Ag2S2Se2SnSr in C2, monoclinic, hole carriers by r2SCAN+SOC (remark: The undoped crystal's own electrons and holes change the coefficient by 10 μV/K or more up to 10¹⁸ per cm³ at 600 K and up to 10¹⁹ at 900 K, and the second set's often at heavier doping and lower temperature too. Those values hang on the gap, and on giving electrons and holes the same relaxation time. r2SCAN usually makes a gap too narrow. HSE06 gives these bands a gap of 0.83 eV) -> highest power factor normalised by the relaxation time at 300 K 3.0 ×10¹⁰ W/(m K² s), highest power factor normalised by the relaxation time at 600 K 8.3 ×10¹⁰ W/(m K² s), highest power factor normalised by the relaxation time at 900 K 15 ×10¹⁰ W/(m K² s)
Ta4NiAl in P4/mcc, (112) surface, no spin by DFT-r2SCAN -> surface formation energy 2.7 J m⁻²
F2H4N2Sn in C2/m, monoclinic by r2SCAN+rVV10 -> distance to the convex hull 0.0 meV per atom, cohesion energy 3.80 eV atom⁻¹, volumetric mass density 3.79 g/cm^3, formation energy E_f calculated with spin–orbit coupling (SOC) -1.110 eV atom⁻¹
C4Cr2MoTa in P2/m, monoclinic by DFT-r2SCAN -> heat of formation -0.2 eV atom⁻¹
As3Ru2 in C2/m, monoclinic, 99Ru Mössbauer parameters by DFT-r2SCAN -> average isomer shift relative to Ru metal -0.50 mm/s
beta-O2Te, F-on-O substitution (F_O), site 8c at 0.21 0.08 0.67 by DFT-HSE06 -> (+/-) level relative to the valence band maximum 2.65 eV, (+/-) level's depth below the conduction band minimum 0.65 eV
AuMgTiZn in F-43m, cubic, 197Au Mössbauer parameters by DFT-r2SCAN -> Au Mössbauer ΔEQ 0.00 mm/s
CoNi5 in P-6m2, hexagonal by PET-OMat-S (machine-learned potential) -> V/N 11 A^3/atom
CrGeKS3 in P21/m, monoclinic by DFT-r2SCAN -> conduction-band density-of-states effective mass 1.1 m_0, NC (300 K) 3.1e+19 per cm³, separation between the lowest conduction band and the next one of the same spin 0.01 eV, spin splitting between the conduction band edges 0.43 eV, mh* 1.0 m_0, hole DOS mass mdh 1.5 m_0
Al3C3Cr2Ti4 in C2/c, monoclinic by DFT-r2SCAN -> magnetic moment 0.0 μB/atom
AgNi2Sc8 in C2/m, monoclinic by DFT-r2SCAN -> bulk modulus B0 68 GPa
MoS2 in P63/mmc, hexagonal, Ta-on-Mo substitution (Ta_Mo) by r2SCAN+rVV10 with HSE06 band edges (remark: further charges may be stable; The perfect crystal gains by a distortion that a defect or a carrier set off in another calculation, so it is probably unstable at 0 K, and these numbers are for the undistorted form) -> (0/-) level relative to the valence band maximum 0.46 eV, (0/-) level's depth below the conduction band minimum 1.29 eV
Eu2H6Mg in P-3m1, trigonal by DFT-r2SCAN -> heat of formation -0.5 eV atom⁻¹
PdPt6Ru in P4/mmm, tetragonal by DFT-r2SCAN -> ρ × λ (worst axis) 8.14 ×10⁻¹⁶ Ω m²
Co1.5Cr0.5B in I4/mcm, tetragonal, statistically disordered mixed crystal by DFT-r2SCAN -> alloy formation energy relative to the end members 27.0 meV per atom, alloy interaction parameter 0.216 eV per shared site, net magnetic spin moment μ_spin 0.82 μB/atom, volumetric mass density 7.86 g/cm^3, relative volume deviation from Vegard's law 0.8 %
AuCoGe2Pt2 in P-6m2, hexagonal by DFT-r2SCAN -> V/N 15 A^3/atom
hexagonal GaN, Li-Be pair (Li_Ga–Be_Ga) by DFT-HSE06 (remark: the host may rearrange around Be_Ga–Li_Ga(0)) -> (0/2-) level relative to the valence band maximum 1.08 eV, (0/2-) level's depth below the conduction band minimum 2.12 eV
HgLaSi in Cmcm, orthorhombic by DFT-r2SCAN -> λ at the reflectance dip 400 nm, R at the reflectance dip 43 %
CoO(SO4) in C2/c by DFT-HSE06 -> ε∞ 9.90, refractive index n 3.15, optical anisotropy Δn 2.636, reflectivity below the band gap 0.268, electronic polarisability 14.3 Å³ per formula unit
Al6Fe in Cmcm, orthorhombic, Al_Fe + Fe_Al antisite pair, charge: 0 by DFT-r2SCAN -> antisite pair formation energy (nearby sites) 1.52 eV
TiNb4Mo5 in P4/mmm by PET-OMat-S (machine-learned potential) -> GH 32.24 GPa, aggregate Young's modulus Y (VRH) 91.76 GPa, elastic tensor component C11 304.2 GPa, elastic tensor component C12 146.6 GPa, elastic tensor component C13 147.1 GPa, elastic tensor component C33 298.3 GPa
Co4MoRhRuTa in Amm2, orthorhombic, +1.5% uniaxial strain along [100] by DFT-PBEsol -> density of states within about 0.2 eV of the Fermi energy 0.811 states/eV per atom, strain energy 3.918 meV per atom, axial stress under uniaxial loading (tensile positive) 6.749 GPa
Cl5STl2V in I4mm, tetragonal, +1% biaxial strain in the (001) plane by DFT-r2SCAN -> theoretical minimum direct energy gap 0.957 eV
Tl2PtU3O12 in R-3m by r2SCAN shifted to the HSE06 gap -> refractive index extrapolated to infinite wavelength 2.17, ε∞ 4.73, 589 nm refractive index 2.27, Δn (long-wavelength limit) 0.099, refractive-index anisotropy at 589 nm 0.110, Abbe number 17
CaIr5Zn7 in Imm2, orthorhombic by DFT-r2SCAN -> mean Bader effective charge QB of Ca 1.43 e, mean Bader effective charge QB of Ir -0.83 e, mean Bader effective charge QB of Zn 0.39 e
trigonal SiO2 (10-11) on a hexagonal BN (0001) substrate, coincidence cell 2 by r2SCAN+rVV10 -> smallest cross-interface atomic separation 1.50 angstrom
Ag2BiO3 in Pnna, orthorhombic by DFT-r2SCAN -> V/N 15 A^3/atom [expt.: volume 15.03 Å³/atom (diffraction)]
NiCrF6 in R-3, at 300 K by r2SCAN+U -> a-axis lattice thermal conductivity of a single 100 nm grain 5.1 W/mK, lattice thermal conductivity along the b axis within a single 100 nm grain 5.1 W/mK, lattice contribution to the thermal conductivity along c within one grain of size 100 nm 6.9 W/mK
FeSi64 in P-43m, cubic by DFT-r2SCAN -> shear modulus G 67.2 GPa, Young's modulus 164 GPa, Poisson's ratio (μ) 0.22, volumetric mass density 2.38 g/cm^3, hydrostatic bulk modulus 97.5 GPa, universal anisotropy factor AU 0.21
O20SbV7 in P1, triclinic, (021) surface plane by r2SCAN+rVV10 -> surface formation energy 0.5 J m⁻²
CrAu8Al2 in C2/m by DFT-r2SCAN -> magnetic moment 0.4 μB/atom
C28H28Br2Cd2N4O10 in P-1, triclinic by r2SCAN+rVV10 -> rate of change of the band gap with pressure -310 meV/GPa, theoretical slope of Eg versus the natural logarithm of volume 3.01 eV, theoretical dE_g^dir/d ln V 2.95 eV, hydrostatic bulk modulus 9.7 GPa